Simulation summary

r2SCAN+U run on Sr₃Ni₂O₅ (strontium nickel oxide) (Immm, #71) finished: theoretical density = 5.64 g/cm3, decomposition energy ΔEd (compound minus competing phases) = 96 meV/atom
DFT (r2SCAN) run on β-LiAl (Fd-3m), +1% uniaxial strain along [110] finished: electronic DOS in a window of about ±0.2 eV centered on the Fermi energy = 0.134 states/eV per atom, E_strained − E_unstrained = 0.421 meV/atom, uniaxial stress (tension positive) = 0.878 GPa
DFT-PBE run on HfNbV₄ intermetallic (R3̄m, #166) finished: volume = 15.7 Å^3/atom
HSE06+D3(BJ) run on antifluorite Na2Se (Fm-3m) finished: computed direct gap Eg,dir = 3.032 eV
DFT-PBEsol run on LuCd intermetallic (Pm3̄m, #221), on the lattice of LuZn finished: electronic DOS in a window of about ±0.2 eV centered on the Fermi energy = 0.942 states/eV per atom, mean magnitude of the group velocity on the Fermi surface = 3.607 10⁵ m/s
r2SCAN+rVV10 run on Sr3OI3Cl (P-1) finished: net spin moment = 0.00 μ_B/atom
DFT (r2SCAN) run on Na₂Al₂As₂O (P6̄m2, #187), no spin finished: theoretical density = 3.25 g/cm3, cohesive energy Ec = 3.79 eV per atom
DFT (r2SCAN) run on TeBr2F2 (Fmm2) finished: computed E_gap = 3.39 eV
DFT-PBE run on Na₄UO₅ (sodium uranium oxide) (I4/m, #87) finished: computed E_gap = 2.17 eV
DFT-PBE run on Hf₂TiVO₈ (hafnium titanium vanadium oxide) (Pm, #6) finished: highest spin magnetic moment among all atomic sites = 0.940 μB
r2SCAN+rVV10 run on Zr₂FeP₂ (zirconium iron phosphide) (P3̄m1, #164) finished: volume = 16.1 Å^3/atom
DFT-PBE run on Ge₂STe (Cm, #8) (remark: doubtful) finished: direction-averaged hole mass mh (harmonic mean) = 0.220 m_e
isotropic Eliashberg theory in PBEsol run on MgIn₂Te₃ (magnesium indium telluride) (Immm, #71) finished: superconducting transition temperature from isotropic Eliashberg theory = 0.3 K
PET-OMAD-S (machine-learned potential) run on anti-CdCl2-type Cs₂O, at 1.5 GPa finished: elastic constant C44 = 15.30 GPa, Voigt-Reuss-Hill Poisson ratio ν_VRH = 0.206, longitudinal wave velocity of the polycrystalline aggregate = 2.600 km/s, isotropic aggregate VS = 1.583 km/s, θD^el = 169.3 K
r2SCAN, of the electrons alone run on CaMg₅Sb₄ (calcium magnesium antimonide) (I4̄m2, #119) finished: birefringence δ = 0.144, index of refraction = 3.139
PBE+D3(BJ) run on NbMoS₄ (niobium molybdenum sulfide) (Cm, #8), free-standing 2D crystal, 2 layers finished: electronic DOS in a window of about ±0.2 eV centered on the Fermi energy = 0.522 states/eV per atom
DFT-PBEsol run on hexagonal La₂O₃, at 4 GPa finished: elastic constant C33 = 143.1 GPa, elastic constant C44 = 74.11 GPa, Voigt-Reuss-Hill Poisson ratio ν_VRH = 0.339, longitudinal wave velocity of the polycrystalline aggregate = 5.439 km/s, isotropic aggregate VS = 2.685 km/s, θD^el = 359.9 K; vs lab value: La2O3 (P-3m1) at ambient pressure: Debye temperature = 433 K
DFT (r2SCAN) run on Ba2SrF6 (P-3m1) finished: theoretical density = 4.72 g/cm3, decomposition energy ΔEd (compound minus competing phases) = 14 meV/atom, cohesive energy Ec = 5.43 eV per atom
DFT (r2SCAN) run on V₃BC (Cmcm, #63) finished: theoretical density = 5.80 g/cm3, cohesive energy Ec = 6.23 eV per atom, total density of states (TDOS) at EF = 0.32 per eV per atom
DFT (r2SCAN) run on Ti₅Sn₃ intermetallic (P6₃/mcm, #193) finished: net spin moment = 0.00 μ_B/atom
DFT (r2SCAN) run on ZrTcP (zirconium technetium phosphide) (P6̄2m, #189) finished: theoretical density = 7.89 g/cm3, decomposition energy ΔEd (compound minus competing phases) = -128 meV/atom, cohesive energy Ec = 6.28 eV per atom, total density of states (TDOS) at EF = 0.51 per eV per atom
DFT (r2SCAN) run on Mo₂Sb₃O₉(BO₃) (P1, #1) finished: formation energy per atom = -1.83 eV per atom
HSE06@PBE run on Ge₂SSe (Pmn2₁, #31), -1% uniaxial strain along [100] finished: computed E_gap = 1.33 eV; vs lab value: unstrained Ge2SSe (alloy, Pnma): band gap = 1.38 eV (polarised absorption and photoreflectance)
DFT-PBE run on NiBeSi (nickel beryllium silicide) (F4̄3m, #216) finished: B0 = 145 GPa